Computed values

formula  space group  system  expt.  functional  remark  result
Ag₄TeO₅  No. 87  -  -  DFT-HSE06  -  electronic part of the relative permittivity (ε_el) 5.94; index of refraction (n) 2.44; birefringence Δn 0.089; reflectance R (hν < E_g) 0.175; electronic polarizability 20.4 Å³ per formula unit
MoSi2N4 on MoSTe  -  -  -  r²SCAN+rVV10 with HSE06 band edges  this method failed a lab check: barrier for holes  ΔE_v (MoSTe relative to MoSi₂N₄) 1.29 eV
Si₀.₆₈B₀.₁₇Al₀.₀₉Ba₀.₀₆O₁.₂₉N₀.₃₄ glass  -  -  -  r²SCAN+rVV10  a learned potential made the glass  density (d) 2.601 g/cc; Young's modulus 77.056 GPa; mean cation coordination number 4.022; average bond distance 1.776 Å; ΔE_form -2.489 eV/atom
Na₄GaIr₃S₈  No. 166  -  -  DFT-r2SCAN  -  in-plane electron effective mass m*_ab 0.38 m_e; electron effective mass along the c axis 0.93 m_e
interstitial H at the Pt(001)/GaAs(001) interface  -  0.78×10¹⁴ per cm²  -  DFT-r2SCAN  an idealized interface; this method failed its lab check on Si and Ge  segregation energy from bulk GaAs -1.86 eV; segregation energy relative to bulk platinum -0.61 eV; electron Schottky barrier height shift, doped minus undoped -0.01 eV
C13H12ClNO  P21  -  -  r²SCAN+rVV10  -  mean net atomic charge of C from Bader analysis 0.06 e; mean net atomic charge of H from Bader analysis 0.21 e; mean net atomic charge of O from Bader analysis -1.23 e; mean net atomic charge of N from Bader analysis -1.36 e; mean net atomic charge of Cl from Bader analysis -0.77 e
Sc₂V₃Ge₄  No. 14  -  -  DFT-r2SCAN  -  largest magnetic moment from the spin density integrated over an atomic sphere 1.38 μB; stabilization energy of the best altermagnetic state over the best competing magnetic state -33 meV per magnetic atom
stannite Cu₂HgSiTe₄  No. 121  +0.8% uniaxial strain along [100]  -  DFT-r2SCAN  -  frequency of the lowest Γ-point optical mode (negative values denote imaginary frequencies) 36.00 1/cm
triclinic zinc molybdate  -  -  volume 14.27 Å³/atom (diffraction)  DFT-HSE06  -  average volume per atom 14.6 Å³ per atom
MgPd₂F₈  No. 12  -  -  DFT-r2SCAN  -  bulk modulus K 62 GPa
cubic antiperovskite Ca3GeO  Pm-3m  -  -  DFT-r2SCAN  -  formation energy -1.74 eV/atom
RbUSeS  No. 160  -  -  r²SCAN+rVV10  -  percentage of solar radiation absorbed by an opaque slab 81 %; luminous transmittance of a 10 nm thick film 90 %; hyperbolic spectral bandwidth Δ(ħω) 0.00 eV; average interband contribution to Im(ε) in the 800–2500 nm range 4.3
Ag2CuPTe4  I-4  -  -  r²SCAN+rVV10  -  vibrational free energy at 50 K 21 meV atom⁻¹; vibrational free energy at 100 K 13 meV atom⁻¹; vibrational free energy at 200 K -16 meV atom⁻¹; vibrational free energy at 298 K -57 meV atom⁻¹; vibrational free energy at 600 K -226 meV atom⁻¹; vibrational free energy at 1000 K -510 meV atom⁻¹
CaPd₂F₆  No. 15  electrons in the conduction band  -  HSE06 with spin–orbit coupling  -  peak thermoelectric power factor per relaxation time at 300 K 13 ×10¹⁰ W/(m K² s); peak thermoelectric power factor per relaxation time at 600 K 24 ×10¹⁰ W/(m K² s); peak thermoelectric power factor per relaxation time at 900 K 31 ×10¹⁰ W/(m K² s)
yttrium carbodiimide  No. 12  Y self-interstitial  -  r²SCAN with HSE06 band edges  -  unpaired electron number in the q = +3 state 0.00; unpaired electron number in the q = +2 state 1
MgLaMn₂Al  No. 22  -  -  HSE12s  doubtful  average volume per atom 24.7 Å³ per atom